First-principles data

When Ga vacancy in ZnGa2S4 (space group P-42m) (in the growth that favours it most) is calculated with r2SCAN with HSE06 band edges (remark: further charges may be stable), the formation energy at the VBM for charge state +1 is 0.97 eV, the formation energy at the VBM for charge state 0 is 2.40 eV, the formation energy at the VBM for charge state -1 is 3.82 eV, the formation energy at the VBM for charge state -2 is 5.98 eV and the formation energy at the VBM for charge state -3 is 8.18 eV.

When amorphous Ge31Sb29S25Te15 is calculated with r2SCAN with HSE06's shift (remark: a learned potential made the glass), the refractive index n at λ = 1550 nm is 4.339.

When orthorhombic Ba3MoN4 (space group Pbca, no. 61) is calculated with r²SCAN, the average longitudinal optical (LO) phonon energy is 39 meV.

We ran r2SCAN and r2SCAN+rVV10 on Ba2MgZrS5 (space group Cmc21) and found that its n_a is 2.469, its index of refraction for b-polarized light is 2.404 and its refractive index n_c (E ∥ c) is 2.234.

When rhombohedral Tl2AgMoCl6 (space group R-3m, no. 166) is calculated with r2SCAN+U+rVV10, the total magnetic moment per atom is 0.00 μB/atom.

When tetragonal Fe4Ir2InSi (space group P-4m2, no. 115) is calculated with r²SCAN, the 400–700 nm absorption cross section per volume of a sphere in water in the small-particle limit is 15 μm²/μm³ and the 700–1350 nm absorption cross section per volume of a sphere in water in the small-particle limit is 5.6 μm²/μm³.

We ran r²SCAN on Au-site Ni in tetragonal LaAuBi2 (space group P4/nmm, no. 129) (1 in 8) and found that its lattice constant a is 4.694 angstrom, its lattice parameter c is 10.18 angstrom, its mean distance between the dopant and its 12 nearest neighbours is 3.193 angstrom and its relative variation of the volume per atom is -0.444 %.

We ran MACE-MPA-0 (machine-learned potential) on cubic RuCrCoGa (space group F-43m, no. 216) and found that its G_H is 78.64 GPa, its Young's modulus (Voigt–Reuss–Hill average) is 206.1 GPa, its single-crystal elastic constant C11 is 239.9 GPa, its single-crystal elastic constant C12 is 151.8 GPa, its single-crystal elastic constant C44 is 115.9 GPa and its ν_H is 0.310.

We ran r2SCAN+rVV10 on trigonal Ge3SSe2Te3 (space group P3m1, no. 156) and found that its cell volume per atom is 25.0 A^3/atom.

When hexagonal Nb4InAlC2 (space group P-6m2, no. 187) is calculated with r²SCAN, the modulus of rigidity (G) is 112 GPa, the Young's modulus is 276 GPa, the Poisson ratio is 0.24, the theoretical density is 7.34 g/cc, the bulk modulus is 176 GPa and the universal anisotropy is 0.11.

When Cs4OBrF (space group P21/m) is calculated with HSE, the theoretical bandgap is 2.77 eV.

We ran r2SCAN+rVV10 with HSE06 band edges on Mg-site Li in trigonal Mg2TeSe (space group P3m1, no. 156) (site 1a at 0 0 0) (remark: further charges may be stable) and found that its (0/−1) thermodynamic transition level above the valence band edge is 0.54 eV and its (0/−1) thermodynamic transition level below the conduction band edge is 2.12 eV.

We ran r²SCAN on SrZnAs2 (space group Pnma) and found that its solar absorptance α_s (opaque) is 64 %, its visible light transmittance of a 10 nm film is 43 %, its spectral width of the indefinite-permittivity range is 0.00 eV and its avg. Im ε_inter for λ from 800 to 2500 nm is 7.3.

When the (010) surface of PtNiGe2 (space group P21/m) (3.6 Å film) is calculated with PET-OMat-S (machine-learned potential), the γ_surf is 0.82 J m⁻².

We ran r2SCAN+rVV10 on 2H-TaSe2 (space group P63/mmc, no. 194) and found that its second-order elastic constant C11 is 171 GPa, its second-order elastic constant C12 is 53.0 GPa, its second-order elastic constant C13 is 9.0 GPa, its second-order elastic constant C33 is 42.5 GPa and its second-order elastic constant C44 is 12.5 GPa.

When La3YPt8 (space group R3m) is calculated with r²SCAN, the Re(ε) at 633 nm is -2.3 and the dielectric loss factor ε″ at 633 nm wavelength is 27.

When orthorhombic Rb2Pu2Br7 (space group Cmmm, no. 65) is calculated with r2SCAN+U, the average volume of rubidium atoms by Bader partitioning is 29.3 Å³, the average volume of plutonium atoms by Bader partitioning is 23.7 Å³ and the average volume of bromine atoms by Bader partitioning is 40.7 Å³.

We ran r²SCAN on orthorhombic Ag6AuZn5 (space group Immm, no. 71) and found that its modulus of rigidity (G) is 24.3 GPa, its Young's modulus is 68.0 GPa, its Poisson ratio is 0.40, its theoretical density is 10.2 g/cc, its bulk modulus is 110 GPa and its universal anisotropy is 8.0.

We ran HSE on Nb-site Ni in orthorhombic KNb3O8 (space group Cmcm, no. 63) and found that its (+3/+2) thermodynamic transition level above the valence band edge is 0.25 eV, its (+3/+2) thermodynamic transition level below the conduction band edge is 3.87 eV, its (+2/+1) thermodynamic transition level above the valence band edge is 0.67 eV, its (+2/+1) thermodynamic transition level below the conduction band edge is 3.45 eV, its (+1/−1) thermodynamic transition level above the valence band edge is 2.11 eV and its (+1/−1) thermodynamic transition level below the conduction band edge is 2.01 eV.

We ran r2SCAN+rVV10 and r2SCAN on hexagonal SrCaAs2 (space group P-62m, no. 189) and found that its maximum longitudinal piezoelectric stress coefficient is 0.11 C/m2, its maximum longitudinal piezoelectric strain coefficient is 2.1 pC/N, its maximum shear piezoelectric coefficient d is 4.3 pC/N, its magnitude of the hydrostatic piezoelectric coefficient d_h is 0.0 pC/N, its maximum longitudinal piezoelectric voltage coefficient is 25.0 mV m/N and its largest electromechanical coupling k_t² is 0.2 %.

We ran r2SCAN+rVV10 on tetragonal Ag2MgSbS4 (space group I-4, no. 82) and found that its density of states at the Fermi level is 0.26 per eV per atom.

When tetragonal Sr2PdPt3Ga4 (space group P-4m2, no. 115) is calculated with r²SCAN, the heat of formation is -0.91 eV per atom.

When amorphous Ga63Zn37 oxide is calculated with r2SCAN with HSE06's shift (remark: a learned potential made the glass), the refractive index n at λ = 633 nm is 1.914.

When HfZrS6 (space group Pm) is calculated with HSE, the theoretical smallest direct gap is 2.01 eV, the bandgap calculated with spin–orbit coupling (SOC) is 1.94 eV and the theoretical smallest same-k valence-to-conduction gap with SOC is 2.00 eV.

We ran HSE on monoclinic K3SmAs2S8 (space group C2/c, no. 15) (remark: 4f levels left out) and found that its theoretical bandgap is 2.76 eV. Experiment gives it a band gap of 2.2 eV (UV/vis/NIR spectroscopy).

We ran r²SCAN on monoclinic Ag2IrO5 (space group C2/c, no. 15) and found that its avg. Im ε_inter for λ from 800 to 2500 nm is 32.

We ran r²SCAN on orthorhombic PbCd3SeTe3 (space group Pmm2, no. 25) (+0.5% biaxial strain in the (001) plane) (remark: doubtful) and found that its hole conductivity effective mass (directional harmonic mean) is 0.871 m_e.

We ran r2SCAN+U on PbNpOsO6 (space group P-31c) and found that its energy above the convex hull is 104 meV/atom and its theoretical density is 8.79 g/cc.

We ran r²SCAN on triclinic CsNa3U4Mo2O20 (space group P-1, no. 2) and found that its second-order elastic constant C44 is 33.8 GPa, its second-order elastic constant C55 is 16.7 GPa, its second-order elastic constant C66 is 21.5 GPa, its second-order elastic constant C14 is -0.2 GPa, its second-order elastic constant C15 is 0.0 GPa and its second-order elastic constant C16 is 4.9 GPa.

We ran HSE06+SOC on orthorhombic Ag3VS4 (space group Pmn21, no. 31) and found that its undoped Seebeck coefficient at 900 K is 395 μV K⁻¹.

We ran r2SCAN+rVV10 on triclinic C11H13CuN5O4 (space group P-1, no. 2) and found that its bulk modulus divided by modulus of rigidity is 2.22, its P-wave velocity V_P is 4.15 km/s, its transverse wave speed c_T is 2.20 km/s, its Debye velocity is 2.46 km/s, its θ_Debye is 351 K and its minimum lattice thermal conductivity is 1.1 W/m·K.

We ran HSE12s on the (010) surface of ZnGaNO (space group Pmc21) (5.6 Å film) and found that its surface electron affinity (EA) is 3.69 eV.